D022 TiAl3: theory against experiment

C13. In the lab it is 45.5 GPa (tetragonal, single crystal). Calculations give 48.67 GPa with PBEsol, 41.85 GPa with PET-OMat-S (machine-learned potential), 42.48 GPa with PET-OMAD-S (machine-learned potential), 49.88 GPa with r²SCAN, 70.66 GPa with CHGNet 0.3.0 (machine-learned potential), 45.87 GPa with PBE, 46.88 GPa with HSE06, 48.5 GPa with LDA, 42.14 GPa with PET-MAD-S 1.6 (machine-learned potential) and 64.46 GPa with MACE-MPA-0 (machine-learned potential).

Formation energy. Experiment gives -34 kcal/mol, or -0.369 eV/atom (formation enthalpy). Calculations give -0.387 eV/atom with BLYP, -0.428 eV/atom with LDA, -0.441 eV/atom with PET-MAD (a learned potential that was trained on r²SCAN), at its own relaxed structure and not DFT's, -0.431 eV/atom with r²SCAN, -0.418 eV/atom with mBEEF, -0.403 eV/atom with RPA@r²SCAN, -0.407 eV/atom with PET-OMAD-S (machine-learned potential), -0.454 eV/atom with PBE0, -0.44 eV/atom with HSEsol, -0.431 eV/atom with PET-OMATPES (a learned potential that was trained on r²SCAN), at its own relaxed structure and not DFT's, -0.401 eV/atom with MS2, -0.403 eV/atom with PBE, -0.447 eV/atom with HSE06+D3 and -0.41 eV/atom with PBEsol.

Young's modulus. Experiment gives 215 GPa, 220 GPa (nanoindentation) and 215.7 GPa (tI8, polycrystal, average of single-crystal constants). Calculations give 224.7 GPa with HSE06, 205.3 GPa with PBE, 228.8 GPa with LDA, 228 GPa with r²SCAN, 201.8 GPa with PET-MAD-S 1.6 (machine-learned potential), 216.7 GPa with PBEsol, 63.43 GPa with CHGNet 0.3.0 (machine-learned potential), 194.5 GPa with PET-OMAD-S (machine-learned potential), 211 GPa with MACE-MPA-0 (machine-learned potential), 191.6 GPa with PET-OMat-S (machine-learned potential) and 231 GPa with r²SCAN+rVV10.

Heat capacity at 300 K. Experiment gives 98.38 J/(mol K) (heat capacity, 298 K) and 90.48 J/(mol K) (heat capacity, powder, 298.15 K, adiabatic calorimetry). Calculations give 89.12 J/(K mol TiAl3) with r²SCAN, 90 J/(K mol TiAl3) with PBEsol, quasi-harmonic to first order, at constant pressure, 89.2 J/(K mol TiAl3) with a learned potential, quasi-harmonic to first order, at constant pressure, on a structure that the potential relaxed and DFT didn't, 89.96 J/(K mol TiAl3) with PET-OMAD-S (machine-learned potential) and 89.92 J/(K mol TiAl3) with PBEsol.